Computed values

Q: What does PBE0 give for a Sr_Hf-Zr_Hf pair in monoclinic HfO2 (remark: the host may rearrange around Sr_Hf–Zr_Hf(+1); the host may rearrange around Sr_Hf(+1))?
A: The binding energy Eb for Sr_Hf^+ + Zr_Hf^0 ⇌ (Sr_Hf–Zr_Hf)^+ (energy cost of separating the pair) is -0.33 eV.

Task: estimate the DFT-r2SCAN result for Cl3Eu3LiO4Si in No. 53.
Answer: occupation n_2p per O atom 5.0, occupied O 2p band center relative to the valence band maximum -6.10 eV, occupation n_3p per Cl atom 5.5 and occupied Cl 3p band center relative to the valence band maximum -6.15 eV

Task: estimate the DFT-r2SCAN result for C2Ta2Ti in No. 15.
Answer: mass density 11.37 g/cm^3, signed distance to the hull of all other phases (positive above) 121 meV per atom, cohesive energy Ec 7.87 eV atom⁻¹ and total density of states (TDOS) at EF 0.54 per eV per atom

Task: estimate the DFT-HSE06 result for Ca6HfO8 in No. 225.
Answer: calculated Eg 5.85 eV

Q: What does r2SCAN+U give for F6MnZn in No. 148 (absolute temperature 300 K)?
A: The lattice thermal conductivity κL is 5.4 W/m-K, the lattice thermal conductivity without isotope scattering is 5.4 W/m-K, the κph with boundary scattering for 100 nm grains is 4.0 W/m-K, the lattice heat diffusivity is 1.9 mm²/s, the CV is 2.86 MJ/(m³ K) and the mode-heat-capacity-weighted average anharmonic linewidth as a percentage of frequency is 3.0.

Q: What does r2SCAN+rVV10 give for La2Sb3Y in No. 71?
A: The ε1 at 633 nm is 9.3 and the dielectric loss factor ε″ at 633 nm wavelength is 9.9.

Task: estimate the DFT-HSE06 result for MnBAsO in Pmc21.
Answer: calculated Eg 0.00 eV

Task: estimate the DFT-r2SCAN result for ordered Hf0.5Zr0.5Pd3 in No. 194.
Answer: colour parameter L* 81, CIE a* -3, CIELAB b* (+ yellow, − blue) -3 and C* (CIELAB color) 4

Q: What does DFT-r2SCAN give for L-LiO8Ta3 (absolute temperature 300 K)?
A: The lattice contribution to the thermal conductivity parallel to a is 3.0 W/m-K, the κL along b is 4.0 W/m-K and the lattice thermal conductivity along [001] is 3.0 W/m-K.

Q: What does r2SCAN+rVV10 give for CO2 in No. 60?
A: The calculated Eg is 7.26 eV.

Task: estimate the DFT-r2SCAN result for RuZn7 in No. 225.
Answer: free-carrier plasma energy without interband screening 5.01 eV, lowest plasmon energy 13.63 eV, solar absorptance of an opaque sample 40 %, light transmittance τv of a 10 nm layer 12 % and average interband dielectric loss factor ε″ over the 800–2500 nm band 28

Task: estimate the DFT-r2SCAN result for O5P2 in No. 43.
Answer: V/N 12.7 Å³/atom
In the lab, it shows a volume of 12.45 Å³/atom (diffraction).